{"compound": "Cs2HgSn", "space_group": "Cmcm", "method": "HSE06 hybrid DFT", "calculated band gap [eV]": 0.7}
{"compound": "GaN3Sc2", "space_group": "Immm, orthorhombic", "method": "DFT-LDA", "calculated band gap [eV]": 0.7}
{"compound": "Ge6La3N11", "space_group": "P4bm, tetragonal", "method": "r2SCAN meta-GGA", "calculated band gap [eV]": 3.4}
{"compound": "GaOCl", "space_group": "Pca21", "method": "HSE06 hybrid DFT", "calculated band gap [eV]": 4.4}
{"compound": "stannite Cu2HgS4Sn", "method": "r2SCAN meta-GGA", "calculated band gap [eV]": 0.0, "measured": "band gap = 0.83 eV (powder, UV/Vis/NIR diffuse reflectance)"}
{"compound": "CuS3V", "space_group": "Pnma, orthorhombic", "method": "r2SCAN meta-GGA", "calculated band gap [eV]": 0.2}
{"compound": "cuprite copper(I) oxide", "system": "+0.5% [001] uniaxial strain", "method": "HSE03", "calculated band gap [eV]": 1.8, "measured": "unstrained Cu2O (cuprite, Pn-3m): band gap = 2.17 eV"}
{"compound": "Lu2O6RbTa", "space_group": "Cm, monoclinic", "method": "HSE06 hybrid DFT", "calculated band gap [eV]": 5.7}
{"compound": "cesium peroxide", "space_group": "Immm, orthorhombic", "method": "HSE06@PBE", "calculated band gap [eV]": 3.4}
{"compound": "fcc aluminum", "system": "uniaxially strained by +1% along [110], zero transverse strain", "method": "revPBE", "calculated band gap [eV]": 0.0, "measured": "unstrained Al (Fm-3m): band gap = 0 eV (a metal, no gap)"}
{"compound": "Ca2CdN2", "space_group": "I4/mmm", "method": "HSE06 hybrid DFT", "calculated band gap [eV]": 0.8}
{"compound": "orthorhombic potassium niobium oxide", "method": "HSE06 hybrid DFT", "calculated band gap [eV]": 3.4}
{"compound": "ilmenite-type lithium metaarsenate", "method": "DFT (PBE)", "calculated band gap [eV]": 3.4}
{"compound": "antimony oxybromide", "space_group": "P4/nmm, tetragonal", "method": "r2SCAN meta-GGA", "calculated band gap [eV]": 1.9}
{"compound": "BrCl5Pd3", "space_group": "Cm, monoclinic", "method": "HSE06 hybrid DFT", "calculated band gap [eV]": 2.2}
{"compound": "Ba2OSe", "space_group": "P4/nmm, tetragonal", "method": "HSE06 hybrid DFT", "calculated band gap [eV]": 3.1}
{"compound": "Li4BN2Cl", "space_group": "P4/mmm", "method": "r2SCAN meta-GGA", "calculated band gap [eV]": 3.4}
{"compound": "AlBN2", "space_group": "P3m1, trigonal", "system": "-2.25% [1-100] uniaxial strain", "method": "GW (G0W0 from PBE)", "calculated band gap [eV]": 5.4}
{"compound": "ZnTe", "space_group": "F-43m", "system": "+1% biaxial strain in the (001) plane", "method": "GW (G0W0 from PBEsol)", "calculated band gap [eV]": 2.1, "measured": "unstrained ZnTe (cubic, F-43m): band gap = 2.26 eV (300 K)"}
{"compound": "Al2BAs3", "space_group": "P3m1", "method": "HSE06 hybrid DFT", "calculated band gap [eV]": 1.1}
{"compound": "AuCsO2", "space_group": "Cmcm, orthorhombic", "method": "DD-r2SCANH with spin-orbit coupling", "calculated band gap [eV]": 4.8}
{"compound": "CdTi2", "space_group": "I4/mmm, tetragonal", "system": "biaxial ε_∥ = +0.8%, (001) plane", "method": "vdW-DF-C09", "calculated band gap [eV]": 0.0}
{"compound": "PtTi", "space_group": "Cmcm, orthorhombic", "system": "ISPIN = 1", "method": "r2SCAN meta-GGA", "calculated band gap [eV]": 0.0}
{"compound": "Rh3Sb", "space_group": "Pm-3m, cubic", "method": "r2SCAN meta-GGA", "calculated band gap [eV]": 0.0}
{"compound": "HN3Th2", "space_group": "P3m1, trigonal", "method": "HSE06 hybrid DFT", "calculated band gap [eV]": 2.5}
{"compound": "ordered Ga0.2Al0.8SbO4", "space_group": "Cmmm, orthorhombic", "method": "r2SCAN meta-GGA", "calculated band gap [eV]": 2.5}
{"compound": "Ca2InN", "space_group": "Cmcm, orthorhombic", "method": "r2SCAN meta-GGA", "calculated band gap [eV]": 0.0, "measured": "band gap = 0 eV (a metal, no gap)"}
{"compound": "CuO3W", "space_group": "Pm-3m, cubic", "system": "keeping the LiWO3 lattice", "method": "r2SCAN meta-GGA", "calculated band gap [eV]": 0.0}
{"compound": "Cl5Pb2Rb", "space_group": "I4/mcm, tetragonal", "method": "HSE06 hybrid DFT", "calculated band gap [eV]": 4.7, "measured": "Cl5Pb2Rb (monoclinic, P21/c): band gap = 4.83 eV"}
{"compound": "HScSe", "space_group": "P-6m2, hexagonal", "method": "r2SCAN+rVV10", "calculated band gap [eV]": 1.1}
{"compound": "Cs2CaTe2", "space_group": "Ibam", "method": "DD-r2SCANH with spin-orbit coupling", "calculated band gap [eV]": 4.0}
{"compound": "zinc-blende GaP", "space_group": "F-43m", "system": "-1.6% biaxial strain in the (001) plane", "method": "HSE06@PBE", "calculated band gap [eV]": 2.1, "measured": "unstrained GaP (zinc-blende, F-43m): band gap = 2.3 eV (indirect)"}